First-principles data

At the DFT-r2SCAN level, tetragonal Sr2RhGa7 intermetallic [P-4m2] shows a volume of 20.2 Å³ per atom. According to DFT-PBEsol, orthorhombic CsLi2Bi intermetallic [Pmmn] has a volume of 32.5 Å³ per atom. According to DFT-PBEsol, rhombohedral strontium lanthanum tin oxide SrLa2SnO6 [R3] has a volume of 15.5 Å³ per atom. At the DFT-r2SCAN level, monoclinic Nb6C5 shows a volume of 12.2 Å³ per atom. As measured, it has a volume of 12.00 Å³/atom (diffraction). At the DFT-r2SCAN level, orthorhombic yttrium disulfide (YS2) [Pnma] shows a volume of 20.2 Å³ per atom. According to DFT-r2SCAN, orthorhombic GeSi3C4 [Pmn21] has a volume of 10.7 Å³ per atom. At the DFT-r2SCAN level, hexagonal HfMn6Sn6 intermetallic [P6/mmm] shows a volume of 18.7 Å³ per atom. According to DFT-r2SCAN, hexagonal scandium magnesium carbide Sc3MgC [P63/mmc] has a volume of 20.8 Å³ per atom. According to r2SCAN+SOC, ZrNb4 [R-3m] has a volume of 18.9 Å³ per atom. According to DFT (LDA), rhombohedral calcium zinc selenide CaZnSe2 [R-3m] has a volume of 21.0 Å³ per atom. At the BEEF-vdW level, trigonal Co3NiCu8 intermetallic [P-3m1] shows a volume of 11.8 Å³ per atom. At the DFT (LDA) level, cubic Sr4Te3S [Pm-3m] (-1% [001] uniaxial strain) shows a volume of 32.5 Å³ per atom. According to r2SCANh+SOC, hexagonal lead tantalum oxide Pb4Ta2O9 [P63/m] has a volume of 16.1 Å³ per atom. At the r2SCAN+rVV10 level, rock-salt barium telluride [Fm-3m] shows a volume of 43.3 Å³ per atom. Measurements on it find a volume of 42.62 Å³/atom (diffraction). At the DFT-r2SCAN level, cubic Si3As4 [P-43m] (-3% [111] uniaxial strain) shows a volume of 21.2 Å³ per atom. According to r2SCAN+rVV10, triclinic Cu(OH)Br [P-1] has a volume of 14.3 Å³ per atom.